Computed values

| Compound | Space group | Case | Method | Remark | Result | expt. |
|---|---|---|---|---|---|---|
| V3B4 | Immm | - | r2SCAN | - | square root of the Fermi-surface average of v_F² 4.51 10⁵ m/s | - |
| GaP, doped with 10^18.3 cm⁻³ Mg, grown at 900 °C with anion share 0.6 | - | - | HSE (33% exact exchange) defect calculations | - | EA − EV 0.0392 eV | - |
| orthorhombic TlCuThTe3 | Cmcm | - | PBEsol | - | mass density 7.94 g cm⁻³ | - |
| monoclinic RbVB2O6 | Cc | - | LDA | - | highest piezoelectric coupling k² for thickness-shear vibration 12.7 %; max. clamped-film piezoelectric constant e31,f 0.75 C/m2; highest thin-film figure of merit for energy harvesting (e31,f²/ε) 9.0 GPa | - |
| Ruddlesden–Popper Ba3Zr2O7 | - | temperature: 300 | r2SCAN | - | lattice contribution to the thermal conductivity at 300 K, maximized over direction (Boltzmann equation, r2SCAN functional) 4.01 W m-1 K-1; direction-averaged phonon thermal conductivity of the isotopically pure crystal at 300 K from the Boltzmann transport equation with r2SCAN 3.44 W m-1 K-1; four-phonon contribution to the total scattering rate of heat-carrying phonons at 300 K (BTE, r2SCAN) 16 %; mean free path above which phonons carry half of the heat at 300 K (Boltzmann transport, r²SCAN) 4.5 nm | - |
| θ-TaN | - | +2.25% uniaxial strain along [1-100], other dimensions held | PET-OMat-S (machine-learned potential) | - | softest optical mode frequency at q = 0 (negative if unstable) 472.6 cm-1 | - |
| hexagonal TlMo3Se3 | P63/m | - | r2SCAN | - | V/N 23.2 Å^3/atom | - |
| rhombohedral AgSbV2O6 | R3 | - | CHGNet 0.3.0 (machine-learned potential) | - | softest optical mode frequency at q = 0 (negative if unstable) -177.4 cm-1 | - |
| 1T-ZrS2 | - | - | r2SCAN+rVV10 | - | magnetic moment per atom 0.00 μ_B/atom | - |
| monoclinic Eu5SiO4Cl6 | C2/c | - | r2SCAN | - | enthalpy of formation -2.98 eV/atom | - |
| Na3ScIn2S6 | C2/m | - | revTPSS | doubtful: it includes the strain energy of another functional's geometry | enthalpy of formation -1.22 eV/atom | - |
| hexagonal LiYPb | P63mc | no spin | r2SCAN | - | V/N 23.9 Å^3/atom | - |
| tetragonal YGaN2 | P-4m2 | +1.5% biaxial strain in the (110) plane, other dimensions held | PET-MAD-S 1.6 (machine-learned potential) | - | E(ε) − E(0) 6.051 meV atom⁻¹; average of the two in-plane principal stresses (tension taken as positive) 4.241 GPa | - |
| NaF | Pm-3m | - | r2SCAN+D3 | - | V/N 10.6 Å^3/atom | NaF (Fm-3m): volume = 12.49 Å³/atom (341 K, diffraction) |
| trigonal Ta3MoC2 | P3m1 | - | PBEsol | - | mass density 13.83 g cm⁻³; average nearest-neighbor distance ⟨dNN⟩ 2.152 Å; a 3.085 Å; c 9.656 Å; ⟨d⟩ from the Mo site to its 3 NNs 2.116 Å | - |
| cubic LiZrNiAl | F-43m | - | PBE | - | mass density 5.22 g cm⁻³; energy above the convex hull of competing phases -12 meV atom⁻¹; crystal binding energy relative to isolated atoms 4.50 eV/atom | - |